{"compound": "Mg3BN3", "space_group": "P4/mmm, No. 123", "system": "N_i center, in the growth that favours it most", "method": "r²SCAN with HSE06 band edges", "formation energy with Fermi level in mid gap [eV]": 2.55}
{"compound": "Pnma LaBO3(101) on Pmc21 ScAlN2(010) [wurtzite (10-10)]", "method": "r²SCAN+rVV10 with HSE06 band edges", "valence offset (film less substrate) [eV]": -2.24, "conduction offset (film less substrate) [eV]": 0.288}
{"compound": "La4AsP2Te", "space_group": "P2/m", "method": "r²SCAN+rVV10", "bulk modulus [GPa]": 73}
{"compound": "ordered Sc0.25Ga0.25Al0.5N", "space_group": "P3m1, No. 156", "method": "PBEsol", "elastic constant C13 [GPa]": 113.0, "elastic constant C33 [GPa]": 300.4, "elastic constant C44 [GPa]": 59.53, "Poisson's ratio (Hill average)": 0.308, "longitudinal speed of sound in a polycrystal [km/s]": 8.414, "transverse speed of sound in a polycrystal [km/s]": 4.436}
{"compound": "Ca3Fe2W2O12", "space_group": "Pm, No. 6", "method": "r²SCAN+U", "remark": "has imaginary modes", "most imaginary phonon frequency [cm-1]": -107, "highest phonon frequency [cm-1]": 895, "highest longitudinal phonon frequency at gamma [cm-1]": 895}
{"compound": "1T-Sc2CCl2", "space_group": "P-3m1", "method": "LDA+U", "remark": "doubtful", "hole mass (harmonic mean over directions) [m_e]": 0.873}
{"compound": "AgCu2NbSe4", "space_group": "P-42m, No. 111", "system": "V_Se center", "method": "r²SCAN+rVV10 with HSE06 band edges", "remark": "further charges may be stable", "emission width at 300 K (electron capture at charge +1) [eV]": 0.44}
{"compound": "(110)-oriented ZnCN2 surface", "space_group": "I-42d, No. 122", "method": "r²SCAN", "surface semilocal ionisation energy [eV]": 6.91, "surface semilocal electron affinity [eV]": 3.04}
{"compound": "Ba2ZnIn4Al3", "space_group": "P-4m2, No. 115", "method": "r²SCAN", "states at the Fermi level per eV per atom of its element (Ba 5d)": 0.29, "states at the Fermi level per eV per atom of its element (Zn 3d)": 0.008, "states at the Fermi level per eV per atom of its element (In 5s)": 0.051, "states at the Fermi level per eV per atom of its element (In 5p)": 0.30, "states at the Fermi level per eV per atom of its element (Al 3p)": 0.24}
{"compound": "Zn2C2P3N", "space_group": "Cc", "method": "BLYP", "remark": "doubtful: it includes the strain energy of another functional's geometry", "energy of mixing from ZnCN2 and ZnCP2 in the I-42d structure [meV/atom]": 19.54}
{"compound": "CsPuSe2", "space_group": "R-3m", "method": "HSE06", "calculated least direct gap [eV]": 2.27}
{"compound": "La2RuSn2", "space_group": "C2/m, No. 12", "method": "HSE06", "calculated band gap [eV]": 0.00}
{"compound": "Al2Hf5N3", "space_group": "R-3m, No. 166", "method": "r²SCAN", "remark": "metallic, and in good metals electrons carry most of the heat", "bulk over shear modulus": 1.38, "longitudinal sound speed [km/s]": 5.66, "transverse sound speed [km/s]": 3.43, "mean sound speed [km/s]": 3.79, "Debye temperature [K]": 460, "minimum lattice thermal conductivity [W/(m K)]": 1.2}
{"compound": "Y3PtAl3Si2", "space_group": "P-62m, No. 189", "method": "r²SCAN", "plasma frequency [eV]": 3.19, "rms Fermi velocity [×10⁵ m/s]": 4.24, "resistivity times mean free path [×10⁻¹⁶ Ω m²]": 22.8, "lowest plasma frequency [eV]": 2.89, "highest plasma frequency [eV]": 3.33, "resistivity times mean free path along best axis [×10⁻¹⁶ Ω m²]": 21.6}
{"compound": "ScPtP", "space_group": "P-6m2, No. 187", "method": "HSE06", "density of states within about 0.2 eV of the Fermi level [states/eV per atom]": 0.308, "mean Fermi velocity [10⁵ m/s]": 6.476, "shear modulus (Hill average) [GPa]": 44.17, "Young's modulus (Hill average) [GPa]": 120.6, "elastic constant C11 [GPa]": 279.5, "elastic constant C12 [GPa]": 225.3}
{"compound": "gamma-MnSe", "observed": "volume 24.70 Å³/atom (diffraction)", "method": "r²SCAN+rVV10", "volume [Å³/atom]": 24.6}